Hf6CN2 (P-31m) by DFT (r2SCAN) → lattice constant a 5.610 Å, lattice constant c 5.211 Å, density 12.99 g/cm³, mean distance to the nearest neighbour 2.261 Å, shortest distance from C to its first shell of neighbours 2.269 Å, longest distance from C to its first shell of neighbours 2.269 Å
Ca2Cu4Si3P (P4mm) by DFT (r2SCAN) → lattice constant a 4.004 Å, lattice constant c 9.876 Å
Cu5NiSn2 (R3m) by DFT (r2SCAN) → lattice constant a 4.267 Å, lattice constant c 20.91 Å, density 9.274 g/cm³, mean distance to the nearest neighbour 2.591 Å
PbCrO4 (P21/c) by DFT (PBE) → lattice constant a 6.912 Å, lattice constant b 7.632 Å, lattice constant c 8.840 Å, cell angle β 126.56 degrees [experiment: b = 7.406 Å (4.5 K, time-of-flight neutron powder diffraction, on the paper's own axes)]